Computed values

- NiZrBr$_{6}$ (nickel zirconium bromide) (P-31m): r²SCAN+U+rVV10 hole mass (in the ab plane) 1.8 m_e, hole mass (along c) 2.2 m_e
- TaNb2B2 (P4/mbm): r2SCAN spin polarisation of the current, negative for the minority spin 0.00 %, lowest plasma frequency of any direction 4.12 eV, highest plasma frequency of any direction 5.47 eV, resistivity times mean free path 15.2 10⁻¹⁶ Ω m², resistivity times mean free path, along the best axis 11.2 10⁻¹⁶ Ω m², resistivity times mean free path, along the worst axis 18.5 10⁻¹⁶ Ω m²
- Hg4ZnS4Te (Imm2): r2SCAN volume 26.3 Å³ per atom
- intermetallic GdIr$_{2}$Ga$_{2}$ (I4/mmm), +1% [001] uniaxial strain: PBEsol+U net moment 1.45 μB per atom
- InSbSe$_{4}$ (C2/m), at the lattice parameters of RhSbSe$_{4}$: rVV10 calculated band gap 0.00 eV
- rutile germania (P4$_{2}$/mnm), Sb on the Ge site adjacent to Ga on the Ge site: HSE06 net spin moment (charge 0) 0 μB
- Zr$_{2}$TiVN$_{4}$ (zirconium titanium vanadium nitride) (R3m): PBEsol elastic constant C33 468.4 GPa, elastic constant C44 207.3 GPa, Poisson's ratio (Hill average) 0.254, longitudinal speed of sound in a polycrystal 8.658 km/s, transverse speed of sound in a polycrystal 4.969 km/s, elastic Debye temperature 754.9 K
- Ce$_{2}$PdS$_{4}$ (cerium palladium sulfide) (Fdd2): r2SCAN bulk modulus 70 GPa
- GeSiSe$_{3}$ (P-31m): r²SCAN+rVV10 highest phonon frequency 511 cm-1, mean phonon frequency 175 cm-1, Debye temperature of the mean phonon frequency 336 K, widest phonon gap 108 cm-1, zero point energy 32.6 meV/atom, isochoric specific heat at 298 K 0.341 J/(g K)
- Cu$_{3}$SbTe$_{4}$ (Pmn2$_{1}$): HSE06 calculated band gap 0.00 eV
- ordered Hf$_{0.5}$Zr$_{0.5}$O$_{2}$ (Pc), Sr on the Hf site, alloy in an ordered configuration: HSE06 (remark: the host may rearrange around Sr_Hf(+1)) net spin moment (charge +1) 1 μB
- Y$_{6}$Rh$_{2}$N (yttrium rhodium nitride) (P2$_{1}$/c): r2SCAN mean Bader charge (Y) 1.39 e, mean Bader charge (Rh) -2.94 e, mean Bader charge (N) -2.03 e
- ScZr$_{2}$Ni$_{4}$Ge$_{4}$ (scandium zirconium nickel germanide) (Immm): r2SCAN quadrupole coupling size (Zr) 19.1 MHz, highest NQR line (Zr) 5.25 MHz, field gradient Vzz (Ni) -1.33 ×10²¹ V/m², field gradient's asymmetry (Ni) 0.99, quadrupole coupling size (Ni) 5.19 MHz, highest NQR line (Ni) 2.99 MHz
- intermetallic LuPdGa$_{2}$ (Cmcm): r2SCAN colour CIELAB (L*) 79, colour CIELAB (a*) -2, colour CIELAB (b*) 5, colour CIELAB (C*) 5
- Cs2KYH6 (R-3m): an estimate of Ce³⁺'s light (r²SCAN+U ΔSCF and a learned potential's force constants) estimated Stokes shift of Ce³⁺ 0.37 eV, estimated width of each of Ce³⁺'s two emission bands at 300 K 362 meV
- MnP-type iridium monosilicide(110), 8.4 Å thick film: r²SCAN+D3(BJ) calculated band gap 0.00 eV
- NiSnF$_{6}$ (nickel tin fluoride) (R-3), at 5 gigapascals: HSE06 lowest optical phonon at the zone centre (negative if imaginary) 159.4 cm⁻¹
- BaFeH$_{2}$P$_{3}$O$_{11}$ (P1): r²SCAN+U Curie temperature 7.5 K, mean field temperature 20 K, Curie Weiss temperature -20 K, magnon bandwidth 2.1 meV
- Ca4Ga2N (I41/amd), neutral Ga vacancy: r2SCAN change of the net moment by a vacancy 0.00 μB
- Ru$_{7}$IrO$_{16}$ (ruthenium iridium oxide) (Immm): r2SCAN bulk modulus 265 GPa
- Ca$_{2}$LaNbO$_{6}$ (calcium lanthanum niobium oxide) (C2/m): r2SCAN (remark: without LO-TO splitting) top optical phonon 754 cm⁻¹
- zinc gallate (ZnGa$_{2}$O$_{4}$) (Imma), electrons as charge carriers: r²SCAN + SOC Seebeck coefficient at 600 K (doping 1e+18 per cm³) -408 μV/K, Seebeck coefficient at 600 K (doping 1e+19 per cm³) -217 μV/K, Seebeck coefficient at 600 K (doping 1e+20 per cm³) -72 μV/K
- TmNiSi$_{2}$ (thulium nickel silicide) (Cmcm): r2SCAN absorption of a small sphere in water (400 to 700 nm) 15 μm²/μm³, absorption of a small sphere in water (700 to 1350 nm) 7.8 μm²/μm³
- MgGaAlO4 (P4122), at 300 K: r2SCAN lattice thermal conductivity 27 W/(m K), isotopically pure lattice thermal conductivity 28 W/(m K), lattice thermal conductivity in 100 nm grains 10 W/(m K), lattice thermal diffusivity 9.2 mm²/s, isochoric heat capacity 2.97 MJ/(m³ K), heat capacity weighted anharmonic linewidth percent of frequency 0.86
- claudetite I (arsenic(III) oxide): r²SCAN+rVV10 distance to the next valence band 0.01 eV
- Ti$_{4}$V(PO$_{4}$)$_{6}$ (R-3): r²SCAN+U electron density of states mass 8.6 m_e, effective density of conduction states at 300 K 6.4e+20 per cm³, distance to the next conduction band of its spin 0.01 eV, distance to the conduction bottom of the other spin 0.04 eV, hole density of states mass 20 m_e, effective density of valence states at 300 K 2.3e+21 per cm³
- palladium selenate (PdSeO$_{4}$) (C2/c), O interstitial, assuming phase equilibrium with the bulk decomposition products: r²SCAN with HSE06 band edges formation energy with Fermi level at valence band top (charge -1) 3.35 eV, formation energy with Fermi level at valence band top (charge -2) 6.49 eV
- Ag7Au3Sn (P3m1): r2SCAN colour CIELAB (L*) 90, colour CIELAB (a*) -2, colour CIELAB (b*) 14, colour CIELAB (C*) 14
- intermetallic TaW$_{3}$Mo$_{8}$ (Immm): r2SCAN colour CIELAB (L*) 80, colour CIELAB (a*) 3, colour CIELAB (b*) -1, colour CIELAB (C*) 3
- Ag$_{2}$MgTiS$_{4}$ (silver magnesium titanium sulfide) (I-4): HSE06 electronic permittivity 5.87, refractive index 2.42, birefringence 0.079, reflectance below the gap 0.173, electronic polarisability 26.8 Å³ per formula unit
- La$_{4}$BiAs$_{2}$P (P2/m): r²SCAN+rVV10 mean Bader charge (La) 1.65 e, mean Bader charge (Bi) -1.48 e, mean Bader charge (As) -1.69 e, mean Bader charge (P) -1.75 e
- Sr$_{2}$Cu$_{3}$O$_{5}$ (strontium copper oxide) (Cmmm): PBEsol+U static permittivity 14.7